r²SCAN run on La3O3Se in C2/m finished: ΔE_f = -3.24 eV/atom
GGA-PBEsol run on gallium arsenide GaAs in P63/mmc, #194 finished: mean atomic volume = 18.9 Å³ per atom; vs measured: GaAs (F-43m): volume 22.59 Å³/atom (diffraction)
r2SCAN + spin-orbit coupling run on bismuth titanium oxide Bi4Ti3O12 in Pc, #7, electron carriers finished: (PF/τ)_max (300 K, abs(S) ≥ 100 μV/K) = 3.4 ×10¹⁰ W/(m K² s)
r2SCAN+U run on SrMgNi(PO4)2 in P-1, #2 finished: phonon cutoff frequency = 1166 cm^-1, frequency of the highest longitudinal optical (LO) mode at the Γ point = 1165 cm^-1, arithmetic mean of the phonon frequencies = 466 cm^-1, Debye temperature from the mean lattice vibrational frequency = 894 K, widest gap in the phonon density of states = 268 cm^-1, vibrational zero-point energy = 86.7 meV atom⁻¹
r²SCAN run on cubic SrTiO3 in Pm-3m, #221, sheared by +4.5% between the [001] and [110] axes finished: electron band mass = 0.60 m₀; vs measured: SrTiO3 (Pm-3m): electron mass 1.5 mₑ (a cyclotron mass, at a low temperature, by quantum oscillations, on electron-doped single crystals)
r²SCAN run on Mg2MnPd4Sb in R-3m finished: normalized volume derivative of the magnetic moment, (V/M)(dM/dV) = 0.18, bulk modulus = 119 GPa
r²SCAN run on Y3CuAu3 intermetallic in Imm2, #44 finished: shear modulus μ = 19.3 GPa, tensile modulus = 53.9 GPa, Poisson's ratio = 0.40, ρ_calc = 9.74 g cm⁻³, bulk modulus = 85.9 GPa, universal anisotropy index (5G_V/G_R + K_V/K_R − 6) = 1.1
r²SCAN run on La2AgAu3Zn4 in P-4m2 finished: electric field gradient V_zz at La = 5.31 ×10²¹ V/m², La quadrupolar asymmetry parameter η_Q = 0.14, magnitude of the La quadrupole coupling constant = 26.4 MHz, highest nuclear quadrupole resonance frequency of lanthanum = 5.65 MHz, Ag quadrupolar asymmetry parameter η_Q = 0.00